DFT results

| Crystal | Symmetry | Case | Functional | Remark | Result | observed |
|---|---|---|---|---|---|---|
| 3R-MoSe₂ | - | native molybdenum interstitial (Moᵢ) | r2SCAN+rVV10 with HSE06 band edges | - | unpaired electrons (charge +3) 3; unpaired electrons (charge +1) 1; unpaired electrons (charge 0) 0.00 | - |
| Li₂ZnGeTe₄ | I4̄2m, No. 121 | - | HSE06 hybrid DFT | - | volume 29 Å³/atom | - |
| a-Al₂HfO₅ | - | silicon atom occupying an aluminum site (Si_Al) | HSE06 hybrid DFT | this method missed its lab check; a learned potential made the glass; only 2 of 6 sites gave a value | standard deviation over sites of the vertical level above valence band (charge 0 to -1) 0.80 eV | - |
| BaZnO₂ | Cmcm, No. 63 | - | r2SCAN meta-GGA | - | volume 15 Å³/atom | BaZnO2 (P3121): volume 17.00 Å³/atom (diffraction) |
| MgZr3Zn4 | I4/mmm | (001) surface | the study of adsorption in HSE06 (starting from r2SCAN's structures) | on one of two sides that nearly tie | adsorption energy of H by HSE06 -0.61 eV; adsorption energy of H less that of S by HSE06 2.59 eV | - |
| LaYSc6 | P-6m2 | - | r2SCAN meta-GGA | - | electrons per atom (filled shells, La 5d) 3.0; band centre from the Fermi level (filled shells, La 5d) -1.19 eV; electrons per atom (filled shells, La 4f) 0.1; band centre from the Fermi level (filled shells, La 4f) -0.51 eV; electrons per atom (filled shells, Y 4d) 2.3; band centre from the Fermi level (filled shells, Y 4d) -1.01 eV | - |
| Na2AuSb | Cmcm | interstitial Na | HSE06 hybrid DFT | - | transition level above valence band (+1/0) 0.67 eV; transition level below conduction band (+1/0) 0.00 eV | - |
| Ga₅As₂Bi₃ | I4̄m2, No. 119 | with the lattice vectors of Ga₅As₂Sb₃ | r2SCAN meta-GGA | - | mean distance to the nearest neighbour 2.560 Å; mean distance from the Bi site to its 4 nearest neighbours 2.649 Å | - |
| P63/mmc WS2(0001) on P-43m Cu3NbS4(110) | - | - | r2SCAN+rVV10 | - | shortest distance across 2.21 Å | - |
| BaGa₂Se₄ | Cccm, No. 66 | native gallium interstitial (Gaᵢ), defect formation energy minimized over growth conditions | r2SCAN+rVV10 with HSE06 band edges | further charges may be stable | formation energy with Fermi level in mid gap 0.54 eV | - |
| Ge10Se3 | Im-3 | temperature: 300 | Boltzmann equation in r2SCAN+rVV10 | - | mean lattice thermal conductivity in r2SCAN with dispersion forces at 300 K 5 W/(m K); lattice thermal conductivity in its worst direction at 300 K by the Boltzmann equation in r2SCAN 5.05 W/(m K); ratio of the best direction's lattice thermal conductivity to the worst's at 300 K by the Boltzmann equation in r2SCAN 1.00; mean width of the phonons, as a share of their frequency, at 300 K by the Boltzmann equation in r2SCAN 0.93 %; share of the lattice thermal conductivity that is tunnelling between modes at 300 K by the Boltzmann equation in r2SCAN 3.27 % | - |
| Rb2Te2 | Pbam | - | r2SCAN+rVV10 shifted to the HSE06 gap | - | refractive index at long wavelengths 2.38; electronic permittivity 5.66; refractive index at 589 nm 3.03; birefringence at long wavelengths 0.659; birefringence at 589 nm 1.577; onset of direct absorption at 1 per μm 2.23 eV | - |
| tetragonal NbGa₃ (001)/monoclinic Bi₂Ti₄O₁₁ (100) stack | - | - | r2SCAN+rVV10 | - | shortest distance across 2.18 Å; interface dipole 0.541 eV | - |
| Pt2AgZn | P4/mmm | - | r2SCAN+D3(BJ)-ATM | doubtful | mean Fermi velocity 10.06 10⁵ m/s | - |
| Cu₂CdO₄ | I4₁/a, No. 88 | hole transport | r2SCAN + SOC | The undoped crystal's own electrons and holes change the coefficient by 10 μV/K or more up to 10¹⁹ per cm³ at 600 K and up to 10²⁰ at 900 K, and the second set's often at heavier doping and lower temperature too. Those values, of which some even have their sign reversed, hang on the gap, and on giving electrons and holes the same relaxation time. r2SCAN usually makes a gap too narrow. HSE06 gives these bands a gap of 1.76 eV | highest power factor over relaxation time (300 K) 7.5 ×10¹⁰ W/(m K² s); highest power factor over relaxation time (600 K) 14 ×10¹⁰ W/(m K² s); highest power factor over relaxation time (900 K) 18 ×10¹⁰ W/(m K² s) | - |
| Cu₂SnP | Pmmn, No. 59 | Sn-119 Moessbauer spectrometry | r2SCAN meta-GGA | - | isomer shift against CaSnO3 or SnO2 (Sn) 2.45 mm/s; quadrupole splitting (Sn) -0.57 mm/s; field gradient Vzz (Sn) 6.42 ×10²¹ V/m²; field gradient's asymmetry (Sn) 0.67 | - |
| NaEuHgSb | F4̄3m, No. 216 | - | r2SCAN+rVV10 | - | net magnetic moment 1.8 μB/atom | - |
| PtGeSe | Pca21 | at 600 K | r2SCAN meta-GGA | - | lattice thermal conductivity within one 100 nm grain (a) 4.7 W/(m K); lattice thermal conductivity within one 100 nm grain (b) 3.6 W/(m K); lattice thermal conductivity within one 100 nm grain (c) 5.1 W/(m K) | - |
| PdRe₂O₈ | P3̄, No. 147 | - | r2SCAN+rVV10 | - | nearest neighbours (Re–O) 1.70 Å; nearest neighbours (Pd–O) 2.15 Å | - |
| LuScV₂O₈ | I4̄, No. 82 | - | r2SCAN meta-GGA | doubtful | mean electron effective mass 2.88 m_e | - |
| NiCoTe₄ | C2/m, No. 12 | - | r2SCAN+rVV10 | - | bulk modulus 51 GPa | - |
| SrGe₂O₅ | P1̄, No. 2 | - | HSE06 hybrid DFT | - | computed least direct gap 4.39 eV; computed band gap with spin-orbit coupling 4.34 eV | - |
| P63/mmc GaSe(0001) on P63/mmc Al5C3N(0001) | - | - | r2SCAN+rVV10 | - | work of separation 0.307 J/m²; shortest distance across 3.30 Å; interface dipole 0.00351 eV | - |
| C₂₀H₁₄CuO₁₀ | P1̄, No. 2 | - | r2SCAN+rVV10 | - | energy above hull 193 meV/atom; cohesive energy 5.32 eV/atom; density 1.94 g/cm³ | - |
| Ba₃Cu₂O₅ | Immm, No. 71 | calculated at 300 K | r2SCAN meta-GGA | - | median free path (heat carriers) 27 nm; median speed (heat carriers) 2.6 km/s; median lifetime (heat carriers) 10 ps | - |
| Ba₃Ga₂N₄ | Pnna, No. 52 | - | r2SCAN meta-GGA | - | energy above hull 0.0 meV/atom; cohesive energy 4.16 eV/atom; density 6.16 g/cm³ | density 6.148 g/cm³ (orthorhombic, calculated from X-ray cell) |
| TlPrTe₂ | R3̄m, No. 166 | calculated at 300 K | r2SCAN+rVV10 | - | frequency below which heat is carried (50%) 27 cm-1; frequency below which heat is carried (90%) 107 cm-1 | - |
| β-(In₀.₁₂₅Ga₀.₈₇₅)₂O₃/β-(Al₀.₆₂₅Ga₀.₃₇₅)₂O₃ heterojunction on a (010) β-Al₀.₅Ga₁.₅O₃ substrate | - | - | a dielectric-dependent hybrid + SOC | - | electron barrier from the first layer into the second 1.59 eV; computed first layer's gap 4.89 eV; computed second layer's gap 6.53 eV | - |
| Ba₈As₂P₃ | Cmmm, No. 65 | - | r2SCAN+rVV10 | - | field gradient Vzz (As) -2.70 ×10²¹ V/m²; field gradient's asymmetry (As) 0.34; quadrupole coupling size (As) 20.3 MHz; highest NQR line (As) 10.3 MHz | - |
| In₄PbBi₃ | I4/mcm, No. 140 | - | r2SCAN+rVV10 | - | states at the Fermi level 0.41 per eV per atom | - |
| Sr(N₃)F | P2₁/m, No. 11 | - | r2SCAN meta-GGA | - | energy above hull 77 meV/atom; cohesive energy 4.81 eV/atom; density 3.42 g/cm³ | - |
| TeO₂ | P1̄, No. 2 | - | r2SCAN+rVV10 | - | nearest neighbours (Te–O) 1.89 Å | - |